cubic NaB$_{6}$ (Pm$\bar{3}$m, cubic), (2 1 1) slab by GGA-PBEsol → surface formation energy 1.72 J m⁻²
orthorhombic BaCaCuGeSi$_{2}$ (Fmmm, orthorhombic) by r²SCAN → DOS at E$_{F}$ 0.16 per eV per atom
Pd7SnAs2Te2 (I4/mmm) by r²SCAN → ε$_{2}$^inter(0.5 eV) 35, ε$_{2}$^inter(0.75 eV) 42, ε$_{2}$^inter(1 eV) 45, ε$_{2}$^inter(1.25 eV) 46, ε$_{2}$^inter(1.5 eV) 39, ε$_{2}$^inter(2 eV) 22
tetragonal KNaRb$_{2}$Se$_{2}$ (P4mm, tetragonal) by GGA-PBEsol → enthalpy of formation -0.90 eV atom⁻¹
rocksalt magnesium monoxide, gallium-for-magnesium substitution complexed with a nitrogen-for-oxygen substitution by HSE → (+/2+) level relative to the valence band maximum 0.38 eV, (+/2+) level's depth below the conduction band minimum 6.16 eV, (0/+) level relative to the valence band maximum 1.58 eV, (0/+) level's depth below the conduction band minimum 4.96 eV, (2-/0) level relative to the valence band maximum 6.33 eV, (2-/0) level's depth below the conduction band minimum 0.21 eV
monoclinic C$_{12}$H$_{10}$Br$_{2}$FeN$_{2}$O$_{6}$ (P2$_{1}$/c, monoclinic) by r2SCAN+rVV10 and HSE06 → high-frequency dielectric constant 3.06, ε$_{ion}$ 1.04, index of refraction (n) 1.75, optical birefringence 0.303, reflectance in the transparent region below the gap 0.074, electronic polarizability α$_{e}$ 33.9 Å³ per formula unit
BaZnSbTe4 (Pccm) by r²SCAN → theoretical density 5.12 g cm⁻³, decomposition energy (negative if stable) 45 meV atom⁻¹, atomization energy per atom 2.95 eV atom⁻¹
monoclinic Na$_{2}$YScTe$_{4}$ (P2/m, monoclinic) by r2SCAN+rVV10 → effective mass of electrons 0.65 m0
orthorhombic Sc$_{4}$Sb$_{3}$Se (Cmmm, orthorhombic), (001)-plane biaxial strain: +1% by PET-OMAD-S (machine-learned potential) → strain energy 1.884 meV atom⁻¹, avg. in-plane stress (+ = tension) 1.271 GPa
cubic barium nickel tungstate (Fm$\bar{3}$m, cubic) by DFT-LDA → calculated electronic band gap 1.26 eV; vs experimental value: band gap 3.2 eV (powder, UV-visible diffuse reflectance)
tetragonal La$_{3}$PtIn$_{11}$ (P4/mmm, tetragonal) by r²SCAN → abs. cross section per particle volume (small sphere in water, 400–700 nm) 17 μm²/μm³, abs. cross section per particle volume (small sphere in water, 700–1350 nm) 3.8 μm²/μm³
tetragonal CuHg$_{2}$GaS$_{4}$ (I$\bar{4}$, tetragonal), antisite gallium on the copper sublattice by HSE (remark: further charges may be stable) → (+/2+) level relative to the valence band maximum 0.96 eV, (+/2+) level's depth below the conduction band minimum 0.02 eV, (0/+) level relative to the valence band maximum 0.98 eV, (0/+) level's depth below the conduction band minimum 0.00 eV
orthorhombic Ca$_{2}$GaPN$_{4}$ (Pmn2$_{1}$, orthorhombic), (1 1 0) slab by r²SCAN → VBM depth below vacuum 2.77 eV
interface between Ru (0001) and Si-ended La$_{2}$SiO$_{5}$ (010) by r2SCAN+rVV10 → equilibrium interfacial distance d$_{0}$ 2.02 Å
rhombohedral YZnPO (R$\bar{3}$m, rhombohedral) by r²SCAN → enthalpy of formation -2.09 eV atom⁻¹
monoclinic diphosphorus triselenide (P2$_{1}$/c, monoclinic) by r2SCAN+rVV10 and r2SCAN → centre of the most intense infrared absorption band 297 cm-1, infrared intensity I$_{IR}$ of the strongest IR-active phonon 185 km/mol, IR intensity summed over all modes 581 km/mol, highest polar LO phonon frequency 397 cm-1